Simulation summary

r2SCAN with HSE06 band edges gives a vacant H site (Va_{H}) in (H3O)LiSO4 (Pna21, No. 33) (site 4a: 0.01 0.18 0.48) (remark: further charges may be stable) a (0/−1) acceptor level above the valence band of 2.40 eV and a (0/−1) acceptor level below the conduction band of 5.29 eV.
PET-OMAD-S (machine-learned potential) predicts that Zr2C (R-3m) has a minimum optical phonon frequency ω_min at the Γ point (imaginary modes negative) of 169.8 1/cm.
r2SCAN+U predicts that CuFe5O8 (F-43m, No. 216) has a formation energy per atom of -1.52 eV per atom.
DFT-r2SCAN predicts that Al(SO4)(OH) (C2/c, No. 15) has an E_hull of 0.0 meV per atom, a cohesive energy E_c of 4.88 eV per atom and a density of 3.03 g/cm³.
r2SCAN+rVV10 gives CaZnSn (P63/mmc, No. 194) an average volume per atom of 24.6 A^3/atom. Measurements on CaZnSn (P63mc) find a volume of 23.86 Å³/atom (diffraction).
r2SCAN shifted to the HSE06 gap predicts that Ca3P2F (C2/c) has an index of refraction at 589 nm along a principal axis tilted 40° from a of 2.63, a refractive index along the b axis at 589 nm of 2.67 and a refractive index at 589 nm at 50° to the c axis of 2.95.
DFT-r2SCAN gives In2Al2AsSb3 (P1, No. 1) an average volume per atom of 30.4 A^3/atom.
DFT-PBEsol predicts that RbLi2As (R3m, No. 160) has an average volume per atom of 26.6 A^3/atom.